tetragonal ZnGeP2 (P-42c) by DFT-r2SCAN -> magnetic moment 0.00 μ_B/atom
rhombohedral IrCo (R-3m) by DFT-HSE06 -> magnetic moment 1.13 μ_B/atom
cubic perovskite SrFeO3 (Pm-3m), +4.5% uniaxial strain along [001] by DFT-PBEsol -> magnetic moment 0.69 μ_B/atom [experimental value: unstrained SrFeO3 (Pm-3m): saturation moment per atom 0.7 μB (in a saturating field, 4 K, pulsed-field magnetization along [111])]
tetragonal Fe9ZnGe2 (I4/mmm) by DFT-r2SCAN -> magnetic moment 1.91 μ_B/atom
orthorhombic Y2Mn3RuSi4 (C222) by r²SCAN+rVV10 -> magnetic moment 0.79 μ_B/atom
orthorhombic Ti2AsF (Cmcm) by r²SCAN+rVV10 (remark: the magnetic order is undecided) -> magnetic moment 0.00 μ_B/atom
tetragonal Cs2Cl (P4/mmm) by vdW-DF3-opt2 -> magnetic moment 0.00 μ_B/atom
trigonal ordered WTe0.5Se1.5 (P3m1) by r²SCAN+rVV10 -> magnetic moment 0.00 μ_B/atom
tetragonal DyCuOTe (P4/nmm) by DFT-PBEsol -> magnetic moment 1.22 μ_B/atom
Ba3GdRu2O9 (P63/mmc) by DFT-r2SCAN -> magnetic moment 0.00 μ_B/atom
tetragonal BeGeSb2 (I-42d) by r²SCAN+rVV10 -> magnetic moment 0.00 μ_B/atom
monoclinic MgNi3(P2O7)2 (P2_1/c) by r²SCAN+U -> magnetic moment 0.00 μ_B/atom
monoclinic Rb4NaPu3O8 (C2/m) by r²SCAN+U -> magnetic moment 0.81 μ_B/atom
triclinic (NH4)2Ni(H2P2O7)2·2H2O (P-1) by r²SCAN+U+rVV10 -> magnetic moment 0.05 μ_B/atom
thiospinel MgCr2S4 by r²SCANh -> magnetic moment 0.86 μ_B/atom
β-Li3VO4 by DFT-r2SCAN -> magnetic moment 0.00 μ_B/atom